Simulation summary

K2H6GeO6 in R-3 / DFT-PBEsol / lowest optical phonon at the zone centre (negative if imaginary) 96.24 cm⁻¹ / mean electronic relative permittivity 2.809 / long-wavelength refractive index (mean over directions) 1.676 / birefringence (extraordinary less ordinary index) 0.026
Co4Ga3Ge in R-3m / DFT-r2SCAN / magnetic moment 0.29 μB per atom
SrWON2 in P1, carbon replacing nitrogen, Wyckoff site 1a, x = 1.0, y = 0.03, z = 0.5 / r2SCAN with HSE06 band edges / transition level above valence band (0/-1) 0.70 eV / transition level below conduction band (0/-1) 0.71 eV
InxGa1−xP (x = 0.631) in F-43m, randomly mixed alloy / r2SCAN+rVV10 / mixing energy 19.6 meV/atom / interaction parameter 0.169 eV per shared site / density 4.59 g/cm³ / volume above Vegard's law -0.1 %
Mg3RhCu2 in P-3m1 / DFT-r2SCAN / shear modulus 35.7 GPa / Young's modulus 94.9 GPa / Poisson ratio 0.33 / density 5.59 g/cm³ / hydrostatic bulk modulus 91.7 GPa / universal anisotropy index 4.5
La2NiIn8 in P4/mmm / DFT-r2SCAN / volume 24.9 Å³ per atom
Co2PtSiGe in Amm2 / DFT-PBEsol / longest distance from Co to its first shell of neighbours 2.794 Å
spinel CuCr2Se4(111), outermost layer a half-occupied layer of Cr, subsurface Cu / DFT-r2SCAN / work function 4.83 eV
HoTl3 in Pm-3m, (110) surface, ending in half a plane of Tl over HoTl / DFT-r2SCAN / tensile surface stress averaged over directions 1.2 N/m
ScPd5Ag2 in I4/mmm / DFT-r2SCAN / electrons per atom (filled shells, Sc 3d) 1.6 / band centre from the Fermi level (filled shells, Sc 3d) -2.63 eV / electrons per atom (filled shells, Pd 4d) 9.4 / band centre from the Fermi level (filled shells, Pd 4d) -2.45 eV / electrons per atom (filled shells, Ag 4d) 9.8 / band centre from the Fermi level (filled shells, Ag 4d) -4.37 eV
Ba2LuSi2O2S4F3 in P4/mmm / an estimate of Ce³⁺'s light (PBEsol ΔSCF and a learned potential's force constants, scaled to measurement) / estimated energy of Ce³⁺'s 5d-4f emission 2.48 eV
BaMn2C2 in I4/mmm / DFT-r2SCAN / largest spin moment within a sphere 2.49 μB
amorphous Sb43Se57 / r2SCAN with HSE06's shift (remark: a learned potential made the glass; this method failed a lab check: Tauc gap, between like materials) / calculated Tauc gap 1.16 eV
Rb2PdBr4Cl2 in I4/mmm / r2SCAN+rVV10 / field gradient Vzz (Rb) -0.35 ×10²¹ V/m² / field gradient's asymmetry (Rb) 0.00 / quadrupole coupling size (Rb) 1.13 MHz / highest NQR line (Rb) 0.566 MHz / field gradient Vzz (Br) 55.9 ×10²¹ V/m² / field gradient's asymmetry (Br) 0.00
CuC6N2H4SCl in Ima2 / r2SCAN+rVV10 / shear modulus 7.7 GPa / Young's modulus 20.6 GPa / Poisson ratio 0.35 / density 2.24 g/cm³ / hydrostatic bulk modulus 19.1 GPa / universal anisotropy index 8.2
LiMnAlH6 in P21/c / DFT-r2SCAN / electron effective mass 2.70 electron masses